Simulation summary

| formula | space group | theory | softest optical mode frequency at q = 0 (negative if unstable) [cm^-1] | mean linear expansion coefficient α at 300 K [10⁻⁶/K] | heat-capacity-weighted average of the mode Grüneisen parameters at 300 K | Cp (300 K) [J/(mol K)] | S(298.15 K) [J/(mol K)] | experiment |
|---|---|---|---|---|---|---|---|---|
| PdPtSi | F-43m | GGA-PBEsol | 181.3 | 8.373 | 2.070 | 70.26 | 93.60 | - |
| Co-Al compound CoAl₂ | I4/mmm | r²SCAN | 243.8 | 10.23 | 1.679 | 66.54 | 68.19 | - |
| NbCd3 | Pm-3m | r²SCAN | 106.7 | 12.24 | 1.877 | 99.84 | 158.68 | - |
| Sc2BiSbO8 | Cmmm | PET-OMAD-S (machine-learned potential) | 103.8 | 5.072 | 0.942 | 231.8 | 222.6 | - |
| CaTlN | P4/nmm | r²SCAN | 76.88 | 15.96 | 1.596 | 69.09 | 97.71 | - |
| Hf3SnO8 | P-43m | r²SCAN | 113.2 | 7.122 | 1.839 | 227.6 | 230.8 | Hf3SnO8 (alloy, Pbcn): linear thermal expansion coefficient = 4 10⁻⁶/K (303 to 1073 K, approximate mean over 30 to 800 degC) |
| LaNbO₄ (lanthanum niobate) | P2/c | PET-OMAD-S (machine-learned potential) | 98.47 | 8.629 | 1.147 | 121.20 | 132.18 | LaNbO4 (fergusonite, C2/c): linear thermal expansion coefficient = 14 10⁻⁶/K (298 to 773 K, undoped, on cooling, dilatometry) |
| indium gallium aluminum arsenide (InGa₂AlAs₄) | I4̄ | GGA-PBEsol | 66.84 | 4.989 | 0.620 | 185.44 | 265.52 | - |